DFT results

MnIr4Al3 (space group Pmmm) | r²SCAN | hull distance 6 meV per atom | cohesive energy Ec 6.22 eV/atom | density of states at the Fermi level 0.22 per eV per atom | unrenormalised electronic heat capacity coefficient 4.24 mJ/(mol K²) | volumetric mass density 13.85 g/cm^3 | formation energy with SOC -0.883 eV/atom
CaGe3 (space group I4/mmm) | r²SCAN | hull distance 164 meV per atom | cohesive energy Ec 3.69 eV/atom | density of states at the Fermi level 0.37 per eV per atom | unrenormalised electronic heat capacity coefficient 3.52 mJ/(mol K²) | volumetric mass density 5.15 g/cm^3; vs lab value: Sommerfeld coefficient = 6.32 mJ/(mol K²) (from the heat capacity)
Sr3Au4Bi2 (space group C2/m) | r²SCAN+rVV10 | hull distance 28 meV per atom | cohesive energy Ec 3.69 eV/atom | density of states at the Fermi level 0.27 per eV per atom | unrenormalised electronic heat capacity coefficient 5.76 mJ/(mol K²) | volumetric mass density 9.78 g/cm^3 | formation energy with SOC -0.764 eV/atom
LaScPd6 (space group P4/mmm) | r²SCAN | hull distance 9 meV per atom | cohesive energy Ec 4.90 eV/atom | density of states at the Fermi level 0.29 per eV per atom | unrenormalised electronic heat capacity coefficient 5.36 mJ/(mol K²) | volumetric mass density 9.98 g/cm^3
MnRhP (space group Pnma) | r²SCAN | hull distance 0.0 meV per atom | cohesive energy Ec 4.77 eV/atom | density of states at the Fermi level 0.36 per eV per atom | unrenormalised electronic heat capacity coefficient 2.58 mJ/(mol K²) | volumetric mass density 7.82 g/cm^3
Ta3GeB2 (space group P63/mmc) | r²SCAN | hull distance 91 meV per atom | cohesive energy Ec 7.30 eV/atom | density of states at the Fermi level 0.38 per eV per atom | unrenormalised electronic heat capacity coefficient 5.46 mJ/(mol K²) | volumetric mass density 12.77 g/cm^3 | formation energy with SOC -0.620 eV/atom
LaTc4Ge2 (space group Cmmm) | r²SCAN | hull distance 0.0 meV per atom | cohesive energy Ec 5.71 eV/atom | density of states at the Fermi level 0.52 per eV per atom | unrenormalised electronic heat capacity coefficient 8.68 mJ/(mol K²) | volumetric mass density 8.96 g/cm^3
LiRh2Si2 (space group P4/mbm) | r²SCAN | hull distance 2 meV per atom | cohesive energy Ec 5.14 eV/atom | density of states at the Fermi level 0.21 per eV per atom | unrenormalised electronic heat capacity coefficient 2.45 mJ/(mol K²) | volumetric mass density 6.68 g/cm^3